Crystal  Symmetry  Case  Theory  Remark  E_f [eV atom⁻¹]  experiment
Zr₄Ti₃  P6₃/m  -  r2SCAN meta-GGA  -  0.0  -
Rb3KGa4O8  P21/c  -  r2SCAN+rVV10  -  -2.1  -
LaCoNiSi2  I-4m2  -  r2SCAN meta-GGA  -  -0.7  -
CoNi₄Ru₂Al₄  P3m1  -  r2SCAN meta-GGA  doubtful: it includes the strain energy of another functional's geometry  -0.3  -
Ni6Au2SnPb11  Pm  -  HSE06 hybrid DFT  -  0.0  -
HfSeTe  P3̄m1  -  BEEF-vdW  -  -1.1  -
Sc₄CSeS₂  Imma  Imma chemical order, 46% hetero-pairs  r2SCAN meta-GGA  -  -1.8  -
SrLaAuZn  F4̄3m  -  r2SCAN meta-GGA  -  -0.5  -
tetraindium triselenide (In₄Se₃)  R3̄m  -  PET-OMAD-S (machine-learned potential)  -  -0.4  -
scandium orthoaluminate perovskite  Pnma  -  r2SCAN0  -  -3.7  -
VMoWSi₃C₆  P3m1  superlattice, 1/1 stacking  r2SCAN meta-GGA  -  0.1  -
GdPd₃  Pm3̄m  r²SCAN-relaxed geometry  RPA  -  -0.9  formation enthalpy = -319 kJ/mol, or -0.826 eV/atom (powder, direct synthesis calorimetry)
Na₂ZrTeO₆  R3̄  -  SevenNet-l3i5+D3(BJ) (machine-learned potential)  -  -2.1  -
NiAu₅  Amm2  -  r2SCAN meta-GGA  -  0.1  -
Sc₄BS₃  R3̄m  -  DFT-LDA  -  -1.6  -
La₂CePuN₄  P2/m  -  r2SCAN meta-GGA  -  -1.6  -
EuGa  C2/m  -  HSE06 hybrid DFT  doubtful: it includes the strain energy of another functional's geometry  -0.4  -
Fe₀.₅Rh₁.₅O₃  R3̄c  random alloy  r2SCAN+U  -  -1.1  -
PaMnAsO  P4/nmm  -  r2SCAN meta-GGA  -  -1.9  -
Ba₂PbSiSe₆  C2  -  HSE06 hybrid DFT  -  -1.1  -
Sc₅Ge₃  P6₃/mcm  -  r2SCAN meta-GGA  -  -0.9  -
Ruddlesden-Popper K₃Cu₂F₇  -  -  r2SCAN meta-GGA  -  -2.5  -
Ba₅Ga₂Bi  I4/mcm  -  r2SCAN meta-GGA  -  -0.6  -
Hf3ZrRe8  P3m1  -  DFT (PBEsol)  -  -0.4  -
Ba₄SbS₂  Cmcm  -  r2SCAN+rVV10  -  -1.8  -
Cd₂AuPuO₆  C2/m  -  r2SCAN meta-GGA  -  -1.6  -
KRbLiHgF₆  P4₂/mmc  -  DFT (PBEsol)  -  -2.2  -
RbCrVO3F3  Cc  -  r2SCAN+U  -  -2.7  -
Hf₆O  P3̄1m  -  r2SCAN meta-GGA  -  -0.9  -
Y₄CuO₇  C2/m  -  r2SCAN+U  -  -3.4  -
Ti₂InN  R3̄m  -  N12  -  -1.0  -
Ba₂Pt₄SnSb₃  P4̄m2  -  r2SCAN meta-GGA  -  -0.9  -